DFT results

Compound & Space group & Case & observed & Functional & Remark & Result \\
\hline
Sc4MgC2S & P-6m2 & - & - & r2SCAN & - & L* (CIELAB colour) 69; CIE 1976 a* coordinate -3; CIELAB yellow-blue coordinate b* 4; C* value in CIELAB color space 5 \\
RhAsS & Pca21 & - & - & r2SCAN+SOC & The undoped crystal's own electrons and holes change the coefficient by 10 μV/K or more up to 10¹⁸ per cm³ at 900 K, and the second set's often at heavier doping and lower temperature too. Those values hang on the gap, and on giving electrons and holes the same relaxation time. r2SCAN usually makes a gap too narrow. HSE06 gives these bands a gap of 1.83 eV & intrinsic Seebeck coefficient at 900 K 149 uV/K \\
NaInAs & C2/m & under biaxial strain of +0.5% in the (001) plane & - & TM & - & computed band gap Eg 0.00 eV \\
CaScPt2 & P4/mmm & - & - & r2SCAN & - & density of states at the Fermi energy 0.44 per eV per atom \\
Ho2Pt & Pnma & - & - & r2SCAN & - & mean atomic volume 24.2 Å³/atom \\
Sc2CoGe3 & Cm & - & - & r2SCAN & - & unscreened plasma frequency 2.95 eV; RMS Fermi velocity 3.43 ×10⁵ m/s; bulk resistivity × electron mean free path 20.3 ×10⁻¹⁶ Ω m²; min. plasma freq. 2.40 eV; maximum Drude plasma frequency 3.24 eV; ρ × λ (best axis) 17.3 ×10⁻¹⁶ Ω m² \\
Sn6S2SeTe3 & C2/m & (010) face, t_film = 19.3 Å & - & PBEsol & - & work function Φ 4.20 eV \\
BiFeO3 & C2/c & evaluated at temperature T = 300 K & - & r2SCAN+U & - & κL ∥ a (within one 100 nm grain) 1.7 W m-1 K-1; lattice thermal conductivity along the b axis within a single 100 nm grain 1.5 W m-1 K-1; κL along c in a single 100 nm grain 1.6 W m-1 K-1 \\
MgZrAuAg & F-43m & - & - & PBEsol & - & computed band gap Eg 0.00 eV \\
amorphous Si–Al–O (24.9 at.% Si, 10.2 at.% Al and 65 at.% O) & - & - & - & r2SCAN+rVV10 & a learned potential made the glass; this method failed its lab check; its conductivities tend to be low & thermal conductivity at 600 K from Allen-Feldman theory 1.13 W m-1 K-1 \\
La3MnAl3Ge2 & P-62m & - & - & r2SCAN & - & computed band gap Eg 0.00 eV \\
AuCrSnSe3 & Cmcm & - & - & r2SCAN & - & Au-projected mean phonon frequency 73 cm-1; Cr-projected mean phonon frequency 194 cm-1; Sn-projected mean phonon frequency 95 cm-1; Se-projected mean phonon frequency 146 cm-1 \\
YbRhSn & P-62m & - & - & r2SCAN & - & Rh–Sn nearest-neighbor distance 2.76 angstrom; Yb–Rh nearest-neighbor distance 2.99 angstrom \\
Cs2S3(010)/GaAs(100) heterojunction & - & - & - & r2SCAN+rVV10 with HSE06 band edges & - & valence band lineup (film measured from the substrate) -0.908 eV; conduction band lineup (film measured from the substrate) 0.203 eV \\
Ba5BiSbO2 & P4/mmm & - & - & r2SCAN+SOC & The undoped crystal's own electrons and holes change the coefficient by 10 μV/K or more up to 10¹⁸ per cm³ at 600 K and up to 10¹⁹ at 900 K, and the second set's often at heavier doping and lower temperature too. Those values, of which some even have their sign reversed, hang on the gap, and on giving electrons and holes the same relaxation time. r2SCAN usually makes a gap too narrow. HSE06 gives these bands a gap of 0.52 eV & thermopower S (undoped, a direction, 300 K) 276 uV/K; thermopower S (undoped, a direction, 600 K) 144 uV/K; thermopower S (undoped, a direction, 900 K) 72 uV/K; c-axis Seebeck coefficient αc (undoped, T = 300 K) -415 uV/K; c-axis Seebeck coefficient αc (undoped, T = 600 K) -212 uV/K; c-axis Seebeck coefficient αc (undoped, T = 900 K) -159 uV/K \\
Au7In3 & P-1 & - & Au7In3 (P-3): volume 18.32 Å³/atom (diffraction) & r2SCAN & - & mean atomic volume 19.8 Å³/atom \\